[hybrid DFT (HSE06)] BaSr₂(BO₃)₂ [C2/m]: computed band gap = 4.68 eV
[hybrid DFT (HSE06)] MnPt₂Se₆ [C2/m], 2D form, 1L nanosheet: computed band gap = 0.84 eV
[hybrid DFT (HSE06)] C₁₀H₈CdN₂O₂S₂ [P2₁/c]: computed band gap = 3.03 eV
[r2SCAN+rVV10] YAg(IO3)4 [Cc]: computed band gap = 2.53 eV
[hybrid DFT (HSE06)] Ba2TbAg5S6 [C2/m] (remark: 4f levels left out): computed band gap = 2.20 eV
[hybrid DFT (HSE06)] Rb₂AgVSe₄ [Fddd]: computed band gap = 1.98 eV
[r2SCAN+rVV10] RhSnS [P2₁/c]: computed band gap = 0.26 eV
[r2SCAN+U] Ruddlesden-Popper Nd₄Co₃O₁₀ [P2₁/c] (remark: 4f levels left out): computed band gap = 0.00 eV
[DD-r2SCANH with spin-orbit coupling] KU₂P₃O₁₄ [Pbcn]: computed band gap = 6.81 eV
[hybrid DFT (HSE06)] BeZnGe2As4 [I-42m]: computed band gap = 0.48 eV
[hybrid DFT (HSE06)] Y₂CS [R3̄m]: computed band gap = 0.43 eV
[DFT (r2SCAN)] erbium titanate pyrochlore (remark: 4f levels left out): computed band gap = 3.26 eV
[rMGGAC] AlPS₂Se₂ [P1]: computed band gap = 2.50 eV
[hybrid DFT (HSE06)] Li2ZnSnSe4 [Pc]: computed band gap = 2.58 eV [experimental value: band gap 2.0 eV (powder, diffuse reflectance)]
[r2SCAN+rVV10] La₂YTe₄ [I4̄2d]: computed band gap = 0.00 eV
[G0W0 with spin-orbit coupling] cadmium indium selenide [I4̄2m]: computed band gap = 1.82 eV [experimental value: CdIn2Se4 (phase not stated): band gap 1.55 eV (298 K)]
[r2SCAN+rVV10] Yb(OH)₂Cl [Pnma]: computed band gap = 0.71 eV
[hybrid DFT (HSE06)] Sr₃Zn [P4/mmm]: computed band gap = 0.00 eV
[GW (G0W0@r2SCAN)] InAl₂N₃ [Cmc2₁]: computed band gap = 3.03 eV
[hybrid DFT (HSE06)] CaYPd4Al2 [P-6m2], (11-20) surface, 8.6 Å film: computed band gap = 0.00 eV
[PBEsol+DMFT] NaAg₃TiTe₄ [P4̄3m]: computed band gap = 0.99 eV
[PBE+D3] orthorhombic perovskite lanthanum gallate: computed band gap = 3.55 eV [experimental value: band gap 4.4 eV]
[DD-RSH-CAM with spin-orbit coupling] cesium hexafluorohafnate [P3̄m1]: computed band gap = 13.38 eV
[DFT (PBEsol)] Co₂AgCuAl₆ [P3m1], at 12 gigapascals: computed band gap = 0.00 eV